Computed values

- Ni3RhSi2 (No. 26): r2SCAN meta-GGA V/N 11 Å3/atom
- Ga5P3Sb2 (No. 160): mBEEF V/N 24 Å3/atom
- AgNCO (No. 6), ordered, space group Pm, 100% unlike pairs: rVV10 V/N 15 Å3/atom
- CuZnGaSe3 (No. 8): DFT (PBEsol) V/N 22 Å3/atom
- Ta3Ir6CuAu2 (No. 71): MACE-MPA-0 (machine-learned potential) V/N 15 Å3/atom
- TiAu2Zn (No. 123): r2SCAN meta-GGA V/N 16 Å3/atom
- aluminum tantalate (No. 13): r2SCAN meta-GGA V/N 10 Å3/atom; vs lab value: AlTaO4 (C2/m): volume = 11.73 Å³/atom (diffraction)
- La4Cu4As3P (Imm2), at 1.5 GPa: DFT (PBEsol) V/N 20 Å3/atom
- AgBiOSe (No. 129), under biaxial strain of -1.5% in the (110) plane: HSE06 hybrid DFT V/N 19 Å3/atom
- Zn2Ge (No. 225): r2SCAN meta-GGA V/N 18 Å3/atom
- Rb2ThCl6 (No. 14): r²SCAN+rVV10 V/N 33 Å3/atom
- CoPdGe4 (R-3m): r2SCAN meta-GGA V/N 16 Å3/atom
- Rb(NH3)2Cl (No. 72): r²SCAN+rVV10 V/N 12 Å3/atom
- sudovikovite (platinum diselenide): r²SCAN+D3(BJ) V/N 21 Å3/atom; vs lab value: volume = 20.18 Å³/atom (diffraction)
- Cs2US4 (No. 139): r²SCAN+rVV10 V/N 33 Å3/atom
- Zn4Ni5Te3O18 (No. 15): r²SCAN+U V/N 11 Å3/atom